1. MgBe2As2 (space group P-3m1): r²SCAN G 52.5 GPa, Young's modulus E 130 GPa, negative ratio of transverse to axial strain 0.24, crystal density 4.02 g/cm³, bulk modulus 81.8 GPa, universal anisotropic index 0.63
2. beta-AsLiO$_{6}$U: r²SCAN G 22.9 GPa, Young's modulus E 59.5 GPa, negative ratio of transverse to axial strain 0.30, crystal density 5.29 g/cm³, bulk modulus 42.2 GPa, universal anisotropic index 1.6
3. Ir$_{7}$Zn (space group Fm-3m): r²SCAN G 179 GPa, Young's modulus E 456 GPa, negative ratio of transverse to axial strain 0.28, crystal density 20.7 g/cm³, bulk modulus 339 GPa, universal anisotropic index 0.36
4. Ba$_{2}$CuNRu (space group P4/mmm): r2SCAN+rVV10 G 30.2 GPa, Young's modulus E 78.4 GPa, negative ratio of transverse to axial strain 0.30, crystal density 6.20 g/cm³, bulk modulus 58.1 GPa, universal anisotropic index 4.1
5. Sc2Cu2In (space group P4/mbm): r²SCAN G 49.6 GPa, Young's modulus E 126 GPa, negative ratio of transverse to axial strain 0.27, crystal density 6.16 g/cm³, bulk modulus 93.1 GPa, universal anisotropic index 0.34
6. IrPmSi$_{2}$ (space group Cmcm): r²SCAN G 52 GPa, Young's modulus E 138 GPa
7. BaGaPdSr (space group R3m): r2SCAN+rVV10 G 4.0 GPa, Young's modulus E 11.1 GPa, negative ratio of transverse to axial strain 0.41, crystal density 4.68 g/cm³, bulk modulus 17.3 GPa, universal anisotropic index 4.6
8. C$_{6}$UZr$_{5}$ (space group C2/m): r²SCAN G 155 GPa, Young's modulus E 379 GPa
9. Ca$_{2}$InIr$_{2}$Sn$_{3}$ (space group Cm): r²SCAN G 42.1 GPa, Young's modulus E 108 GPa, negative ratio of transverse to axial strain 0.28, crystal density 8.72 g/cm³, bulk modulus 82.2 GPa, universal anisotropic index 0.75
10. CrF$_{6}$Li$_{3}$ (space group Pna2$_{1}$): r2SCAN+U G 34.2 GPa, Young's modulus E 86.9 GPa, negative ratio of transverse to axial strain 0.27, crystal density 3.14 g/cm³, bulk modulus 61.9 GPa, universal anisotropic index 0.20
11. AgTa$_{2}$Te$_{4}$ (space group Pm): r2SCAN+rVV10 G 26.4 GPa, Young's modulus E 68.9 GPa, negative ratio of transverse to axial strain 0.31, crystal density 9.06 g/cm³, bulk modulus 58.0 GPa, universal anisotropic index 1.4
12. Y3Cu (space group Pnma): r²SCAN G 21 GPa, Young's modulus E 55 GPa
13. MnKH$_2$BP$_2$O$_9$ (space group P2$_1$/c): r2SCAN+U G 24.3 GPa, Young's modulus E 63.3 GPa, negative ratio of transverse to axial strain 0.30, crystal density 2.79 g/cm³, bulk modulus 49.2 GPa, universal anisotropic index 0.89
14. CoInS$_{3}$Ta (space group P2$_{1}$/m): r²SCAN G 25.0 GPa, Young's modulus E 61.9 GPa, negative ratio of transverse to axial strain 0.24, crystal density 6.15 g/cm³, bulk modulus 31.7 GPa, universal anisotropic index 2.8
15. Mg$_{3}$Pd$_{2}$Rh (space group P-3m1): r²SCAN G 61.1 GPa, Young's modulus E 155 GPa, negative ratio of transverse to axial strain 0.27, crystal density 7.06 g/cm³, bulk modulus 114 GPa, universal anisotropic index 0.13
16. C14 Os$_{2}$Sc: r²SCAN G 64 GPa, Young's modulus E 177 GPa
17. copper iron tin sulphide (space group P-42m): r²SCAN G 30.3 GPa, Young's modulus E 80.2 GPa, negative ratio of transverse to axial strain 0.33, crystal density 4.54 g/cm³, bulk modulus 76.8 GPa, universal anisotropic index 0.86 [experimental value: Cu2FeSnS4 (stannite, I-42m): density = 4.4 g/cm³ (average for mineral)]
18. Ir$_{2}$MgMo (space group P4/mmm): r²SCAN G 124 GPa, Young's modulus E 311 GPa, negative ratio of transverse to axial strain 0.25, crystal density 14.1 g/cm³, bulk modulus 205 GPa, universal anisotropic index 0.62
19. ordered VTe$_{1.5}$Se$_{0.5}$ (space group Pm): r2SCAN+rVV10 G 21.5 GPa, Young's modulus E 54.2 GPa, negative ratio of transverse to axial strain 0.26, crystal density 6.39 g/cm³, bulk modulus 35.1 GPa, universal anisotropic index 1.7
20. iridium (space group P6$_{3}$/mmc): r²SCAN G 209 GPa, Young's modulus E 529 GPa, negative ratio of transverse to axial strain 0.27, crystal density 22.4 g/cm³, bulk modulus 378 GPa, universal anisotropic index 0.10 [experimental value: Ir (Fm-3m): shear modulus = 209.9 GPa, Young's modulus = 517 GPa, Poisson's ratio = 0.26, density = 22.4 g/cm³ (298 K, rounded value); Ir (fcc, Fm-3m): bulk modulus = 360 GPa (300 K, synchrotron powder XRD in diamond-anvil cell)]
21. Ir3Si2 (space group P-3m1): r²SCAN G 113 GPa, Young's modulus E 298 GPa, negative ratio of transverse to axial strain 0.31, crystal density 14.9 g/cm³, bulk modulus 259 GPa, universal anisotropic index 0.92 [experimental value: Ir3Si2 (hexagonal, P63/mmc): density = 15.22 g/cm³]
22. perovskite BaZrS3 (space group Pnma): r2SCAN+rVV10 G 36.5 GPa, Young's modulus E 94.8 GPa, negative ratio of transverse to axial strain 0.30, crystal density 4.34 g/cm³, bulk modulus 78.4 GPa, universal anisotropic index 0.31 [experimental value: Young's modulus = 84.2 GPa (single crystal, nanoindentation)]
23. O$_{11}$S$_{2}$V$_{2}$ (space group P2$_{1}$/c): r²SCAN G 24.4 GPa, Young's modulus E 62.1 GPa, negative ratio of transverse to axial strain 0.27, crystal density 2.77 g/cm³, bulk modulus 43.2 GPa, universal anisotropic index 1.5
24. Au$_{3}$NbTe$_{4}$ (space group P-43m): r2SCAN+rVV10 G 18.6 GPa, Young's modulus E 47.0 GPa, negative ratio of transverse to axial strain 0.27, crystal density 8.29 g/cm³, bulk modulus 33.5 GPa, universal anisotropic index 0.03